First-principles data

Q: What does r2SCAN+U give for Ba3Fe(BO3)3 (space group R-3)?
A: The bulk-to-shear modulus ratio is 2.06, the longitudinal sound velocity is 5.51 km s⁻¹, the transverse sound velocity is 2.99 km s⁻¹, the Debye-averaged speed of sound is 3.34 km s⁻¹, the θ_D is 419 K and the κ_ph,min is 1.1 W/m-K.

Q: What does r2SCAN and r2SCAN+rVV10 give for AgAlSe2 (silver aluminum diselenide) (space group P-4m2, tetragonal) (remark: signs depend on the cell's orientation)?
A: The lattice contribution to the linear electro-optic coefficient r51 is 1.02 pm/V and the lattice contribution to the linear electro-optic coefficient r13 is 0.36 pm/V.

Task: estimate the r²SCAN result for Ca2LaSbO6 (space group P2_1/c, monoclinic).
Answer: bulk modulus B 131 GPa

Task: estimate the r²SCAN result for a (100)-oriented ScGeTaO6 surface (space group P4_2nm, tetragonal) (thickness t = 4.6 Å).
Answer: conduction band minimum below the vacuum level 3.90 eV

Q: What does PBEsol+D3(BJ) give for CaCuOSe (space group P4/nmm)?
A: The V/N is 18.3 A^3/atom.

Q: What does r²SCAN give for LaNi2P2 (space group I4/mmm) (+2% biaxial strain in the (001) plane)?
A: The a-axis lattice constant is 4.071 Å, the c-axis lattice parameter is 9.466 Å, the calculated density is 6.737 g/cc, the mean distance to the closest neighbouring atom is 2.475 Å, the minimum distance from La to its nearest neighbors is 3.121 Å and the distance from lanthanum to the furthest atom in its first coordination sphere is 3.145 Å.
Experimentally, unstrained LaNi2P2 (I4/mmm) has a = 4.007, c = 9.632 Å (295 K, X-ray diffraction).

Task: estimate the r²SCAN result for LiBaMnS3 (space group P21/m).
Answer: EFG tensor eigenvalue V_zz for Li -0.058 ×10²¹ V/m², Li quadrupolar asymmetry parameter η_Q 0.76, modulus of the lithium nuclear quadrupole coupling e²Qq/h 0.056 MHz, highest-frequency Li NQR line 0.031 MHz, EFG tensor eigenvalue V_zz for Ba 10.6 ×10²¹ V/m² and Ba quadrupolar asymmetry parameter η_Q 0.12

Task: estimate the r²SCAN result for TbAsSe (space group Pnma, orthorhombic) (300 K).
Answer: phonon frequency below which 50% of the heat is carried for a grain size of 100 nm 86 1/cm and phonon frequency below which 90% of the heat is carried for a grain size of 100 nm 151 1/cm

Q: What does LDA give for P_Te in Sn3AsTe2 (space group P-1, triclinic) (1/12 substitution)?
A: The density of states within about 0.4 eV of the Fermi energy is 0.461 states/eV per atom.

Q: What does DD-RSH-CAM give for N on O's site in NaCa2Si3O8(OH) (space group P-1) (site 2i at 0.23 0.59 0.6)?
A: The (0/1-) level relative to the valence band maximum is 4.80 eV and the (0/1-) level's depth below the conduction band minimum is 4.47 eV.

Task: estimate the GW (G₀W₀@r2SCAN) result for Ag2HgGeSe2S2 (space group C2).
Answer: calculated band gap 1.07 eV

Q: What does HSE06+D3(BJ) give for C20H16Br4FeS8Se8 (space group P-1, triclinic) (under biaxial strain of -2.4% in the (010) plane, other dimensions fixed)?
A: The largest local magnetic moment (spin contribution) is 3.991 μ_B.